Computed values

DFT-r2SCAN predicts that monoclinic zirconium carbide (Zr6C5) in C2/m has a compression modulus of 192 GPa. DFT-r2SCAN gives hexagonal nickel cobalt germanide (NiCo6Ge) in P-6m2 a compression modulus of 192 GPa. DFT-r2SCAN gives LaNiO2 in P4/mmm a compression modulus of 160 GPa. DFT-r2SCAN predicts that triclinic scandium zirconium oxide (Sc2Zr5O13) in P1 has a compression modulus of 207 GPa. DFT-r2SCAN gives orthorhombic La-Sc-Sn compound La3ScSn2 in Immm a compression modulus of 51 GPa. DFT-r2SCAN gives orthorhombic indium niobium molybdenum oxide (InNb2MoO6) in Amm2 a compression modulus of 80 GPa. DFT-r2SCAN predicts that cubic Y-Mg-Ni compound YMgNi4 in F-43m has a compression modulus of 134 GPa. PET-OMAD-S+D3(BJ) (machine-learned potential) gives tetragonal lithium thallium gallium telluride (Li2TlGaTe4) in I-4 a compression modulus of 31 GPa. r2SCAN+rVV10 gives trigonal NiAsTe in P3m1 a compression modulus of 57 GPa. DFT-r2SCAN gives monoclinic barium palladium copper silicide (Ba2Pd6CuSi) in C2/m a compression modulus of 82 GPa. r2SCAN+rVV10 gives triclinic thallium rhenium technetium sulfide (Tl2ReTcS4) in P1 a compression modulus of 38 GPa. r2SCAN+rVV10 gives trigonal silver tin antimonide (AgSnSb) in P3m1 a compression modulus of 58 GPa. Experiment gives LiCrO2 (R-3m) a bulk modulus of 161 GPa (powder, 300 K, synchrotron X-ray diffraction in a diamond anvil cell with neon). r2SCAN+U gives orthorhombic lithium chromium oxide (LiCrO2) in Cmc21 a compression modulus of 125 GPa. MACE-MPA-0 (machine-learned potential) gives rhombohedral BeHg4S4Se in R3m a compression modulus of 54 GPa. PET-OMat-S+D3(BJ) (machine-learned potential) gives triclinic Cs2Sb2TeSe3 in P1 a compression modulus of 10 GPa. r2SCAN+D4 gives hexagonal lithium selenide (Li2Se2) in P63/mmc a compression modulus of 34 GPa. r2SCAN+rVV10 gives triclinic P4S10 in P-1 a compression modulus of 10 GPa. DFT-r2SCAN gives tetragonal strontium palladium gold germanide (Sr2PdAu3Ge4) in P-4m2 a compression modulus of 83 GPa. r2SCAN+rVV10 gives trigonal Sn3SeS2 in P-3m1 a compression modulus of 59 GPa. PET-MAD-S 1.6 (machine-learned potential) gives monoclinic Zn5CdS4Te2 in Cm a compression modulus of 61 GPa. DFT-r2SCAN predicts that orthorhombic Cu-Al compound CuAl5 in Cmcm has a compression modulus of 97 GPa. r2SCAN+rVV10 predicts that Mn3Sb4(N2H4)2(OH)2S8 in P-1 has a compression modulus of 31 GPa. DFT-r2SCAN predicts that tetragonal barium magnesium palladium germanide (Ba2MgPd4Ge3) in P-4m2 has a compression modulus of 75 GPa. DFT-r2SCAN gives CaAl2O4 in Cmcm a compression modulus of 199 GPa. Experimentally, SnS2 (berndtite, P-3m1) has a bulk modulus of 29 GPa (single crystal, isothermal, linear P-V fit to 5 GPa, static compression). r2SCAN+rVV10 gives 4H-SnS2 in P63mc a compression modulus of 36 GPa. r2SCAN+rVV10 gives monoclinic CH7CuN9 in C2/c a compression modulus of 30 GPa. DFT-r2SCAN gives tetragonal strontium niobium oxide (Sr2NbO4) in I4/mmm a compression modulus of 141 GPa. DFT-r2SCAN predicts that rhombohedral Cu4GeP10 in R3m has a compression modulus of 57 GPa. DFT-PBEsol gives cubic barium magnesium germanide (BaMgGe) in F-43m a compression modulus of 34 GPa. DFT-r2SCAN predicts that La4AgZn3 in P4/mmm has a compression modulus of 50 GPa. DFT-PBEsol predicts that tetragonal tantalum tungsten indium selenide (Ta4W4InSe) in I4mm has a compression modulus of 163 GPa. DFT-HSE06 predicts that tetragonal ZrNbGe2As2 in P4mm has a compression modulus of 138 GPa.